D022 titanium trialuminide in I4/mmm, ε_[001] = -0.8%, uniaxial by LDA -> volume 14.9 Å³ per atom
CrVWO6 in P42nm by r2SCAN -> density 6.77 g/cm³, energy above competing phases -2 meV/atom, cohesive energy 6.16 eV/atom
Fe4Co2AgAu in Pmmm, (1,1) superlattice by PBE -> mean distance from Au to its 12 nearest neighbours 2.740 Å
platinum(IV) sulfide in Fd-3m by r²SCAN+rVV10 -> density 7.04 g/cm³, energy above competing phases 12 meV/atom, cohesive energy 4.52 eV/atom [experiment: PtS2 (P-3m1): cohesive energy = 4.25 eV per atom (heats of formation); PtS2 (hexagonal, P-3m1): density = 7.66 g/cm³ (powder)]
TaBeBC in P-3m1 by PBE -> formation energy -0.51 eV per atom
lutetium oxybromide in Pmmn by G0W0@r²SCAN -> least direct gap by G0W0 from r2SCAN 6.88 eV, excess of the least direct gap over the band gap by G0W0 from r2SCAN 0.00 eV
HfZr2NbN4 in I-4m2 by PBEsol (remark: without LO-TO splitting) -> highest zone-center phonon frequency 543 cm⁻¹
Co2ZrIn in Fm-3m, double counting: fixed, kelvin: 600 by PBEsol+DMFT at 600 K with a fixed double counting, paramagnetic -> paramagnet's gap by DMFT 0.0 eV, mass enhancement by DMFT 2.0, electronic heat capacity coefficient γ by DMFT, per formula unit 29.5 mJ/(mol K²), paramagnet's largest lasting local moment along one axis by DMFT 0.5 μB, largest instantaneous local moment along one axis by DMFT 1.46 μB
antiperovskite Ca3NSb, +3.6% strain along the [001] axis, no transverse cell relaxation by PBEsol -> theoretical smallest direct gap 0.267 eV
Ba2Sr2Ti3GeO12 in R-3m by r2SCAN -> electronic permittivity by r2SCAN 4.86
GaAlN2 in P3m1, biaxially strained by -1% in the (11-20) plane by PBEsol -> strain normal to the (11-20) plane 0.678 %
Li2O in Fm-3m, at 9 GPa by PBEsol+D3 -> theoretical smallest direct gap 6.000 eV
Mg3TiC in P4/mmm by r2SCAN -> share of sunlight that a flat surface absorbs 30 %, plasmonic quality −ε1/ε2 at 532 nm 0.81, reflectance at 532 nm 72 %, transmittance of daylight through a film 10 nm thick 15 %, contrast of the reflectance between polarisations at 532 nm 0 points, ratio of the second-greatest to the greatest of the three principal plasma energies 0.82
KNa3Mg4Sb4 in I4mm by PBEsol -> bulk modulus 28 GPa
NaLuO2 in P63mc by r2SCAN -> net magnetic moment 0.00 μB per atom
reidite-type hafnium orthosilicate by r2SCAN -> static dielectric constant 14.0 [experiment: HfSiO4 (amorphous): static permittivity = 11]
Ti2ZnC in R-3m by r2SCAN -> resistivity at 300 K of a square wire 8 nm wide in r2SCAN 41.1 μΩ cm
Cs7Mn2F11 in I4/mmm by r²SCAN+U -> density 4.72 g/cm³, energy above competing phases 11 meV/atom
WTaNb2C4 in P4/mmm by PBEsol (remark: doubtful) -> density of states within about 0.2 eV of the Fermi level 0.374 states/eV per atom
B2 TiRu by r2SCAN -> formation energy -0.84 eV per atom [experiment: formation enthalpy = -154 kJ/mol (by calorimetry)]
wurtzite aluminum nitride in P63mc, ε_[1-100] = +3%, uniaxial by GW (G0W0@PBEsol) -> theoretical band gap 5.69 eV [experiment: unstrained AlN (adamantine, P63mc): band gap = 6.2 eV (300 K)]
CrPtSb in F-43m by PBE -> formation energy -0.14 eV per atom
Mg2FeH6 in Fm-3m by PBEsol -> volume 7.1 Å³ per atom [experiment: volume = 7.38 Å³/atom (diffraction)]
beta-mercuric sulfide by SevenNet-0 (machine-learned potential) -> volume 27.1 Å³ per atom [experiment: volume = 25.05 Å³/atom (diffraction)]
NbNi5Ga4 in P4/nmm by r2SCAN -> bulk modulus 185 GPa
CaMgPb in F-43m by HSE06 -> theoretical band gap 0.90 eV
La2YbPb in P4/mmm by r2SCAN -> density 8.55 g/cm³, energy above competing phases 73 meV/atom, cohesive energy 3.64 eV/atom, states at Fermi level 1.13 per eV per atom
Li2Nb2Rh3 in I4/mmm by r²SCAN+rVV10 -> theoretical band gap 0.00 eV
vacancy-ordered double perovskite cesium chloroplatinate by r2SCAN -> shear modulus 7 GPa, Young's modulus 18 GPa
BaAlSi in P-6m2, on the lattice of BaAlGe by PBE+D3(BJ) -> theoretical band gap 0.00 eV
indium(I) iodide in Cmcm by LDA -> volume 33.6 Å³ per atom [experiment: volume = 37.20 Å³/atom (diffraction)]
CdInAlS4, atomically thin sheet, parallel-stacked bilayer with S directly above non-interfacial S by PBE+D3(BJ) -> binding energy of the two layers 0.277 J/m²